According to r2SCAN+rVV10, RbTl2In3Br6 [#12] has a minimum In–Br interatomic distance of 3.22 Å, a minimum Tl–Br interatomic distance of 3.29 Å and a minimum Rb–Br interatomic distance of 3.35 Å.

In the lab, Zn3WN4 (Pmn21) shows a band gap of 4.0 eV (powder, diffuse reflectance). According to HSE, Zn3WN4 [#31] has a calculated energy band gap of 3.85 eV.

According to r²SCAN, Rh3Zn2Ga [#123] has an interband ε_2 at 0.5 eV of 29, an interband ε_2 at 0.75 eV of 14, an interband ε_2 at 1 eV of 14, an interband ε_2 at 1.25 eV of 13, an interband ε_2 at 1.5 eV of 12 and an interband ε_2 at 2 eV of 15.

According to r²SCAN, Hf3NiC [Cmcm] has a mean atomic volume of 16.0 Å³/atom.

At the r2SCAN+U level, Cs3Li2UBr9 [P-3m1] shows an average volume of cesium atoms by Bader partitioning of 40.8 Å^3, an average volume of lithium atoms by Bader partitioning of 4.1 Å^3, an average volume of uranium atoms by Bader partitioning of 19.9 Å^3 and an average volume of bromine atoms by Bader partitioning of 41.8 Å^3.

At the r2SCAN+rVV10 level, CsCl-type TmTl(100) on tetragonal Co2B(211) shows a work of separation W_sep of 4.41 J/m2, a shortest interatomic distance across the interface of 2.52 Å and a contact potential of -1.52 eV.

At the r²SCAN level, a (111) slab of Ti2C [#227] (top layer a half layer of C, then 4 Ti) shows a surface formation energy of 2.73 J/m2.

At the r²SCAN level, Sc6Rh5Cu [#71] shows a plasma frequency ω_p of 4.12 eV, a root-mean-square Fermi velocity of 4.66 ×10⁵ m/s, a product of resistivity and mean free path of 14.4 ×10⁻¹⁶ Ω m², a lowest Drude plasma frequency of 3.27 eV, a highest plasma frequency ω_p in any direction of 4.50 eV and a ρ × λ (best axis) of 12.6 ×10⁻¹⁶ Ω m².

According to r²SCAN, Sc2Zr8O19 [#115] has a convex hull distance ΔE_hull of 77 meV atom⁻¹, an atomization energy per atom of 7.39 eV/atom and a crystal density of 5.66 g/cm^3.

According to r²SCAN, the Ti_W^{×} defect (next to 8 W) in TiW3 [#225] (supercell size: 32 atoms) has a mean outward displacement of first-shell atoms from the defect site of 0.025 Å and a maximum atomic displacement in the host lattice of 0.025 Å.

At the r2SCAN+rVV10 level, cubic MgSe2(100) on orthorhombic GeF2(011) shows a work of separation W_sep of 0.514 J/m2, a shortest interatomic distance across the interface of 1.98 Å and an interface dipole of 0.0355 eV.

At the r²SCAN level, Mn5Ge3 [P63/mcm] shows a lattice vibrational free energy at 50 K of 34 meV atom⁻¹, a lattice vibrational free energy at 100 K of 31 meV atom⁻¹, a lattice vibrational free energy at 200 K of 15 meV atom⁻¹, a lattice vibrational free energy at 298 K of -12 meV atom⁻¹, a lattice vibrational free energy at 600 K of -137 meV atom⁻¹ and a lattice vibrational free energy at 1000 K of -361 meV atom⁻¹.

According to r²SCAN, Cs2EuF5 [#12] has a mean atomic volume of 21.8 Å³/atom.

According to PET-MAD-S 1.6 (machine-learned potential), CdPbSSe [#187] has a lowest zone-center optical phonon frequency (negative if imaginary) of 27.29 cm-1.

According to r²SCAN, ScCu2P2 [#164] has a volume-normalized absorption cross section of a small nanosphere in water (400–700 nm) of 15 μm²/μm³ and a volume-normalized absorption cross section of a small nanosphere in water (700–1350 nm) of 13 μm²/μm³.

At the r2SCAN with HSE06 band edges level, interstitial H in Cu2ZnSiSe2S2 [C2] (in the growth that favours it most) shows a defect formation energy at the valence band maximum (q = +1) of 1.10 eV and a defect formation energy at the valence band maximum (q = -1) of 2.88 eV.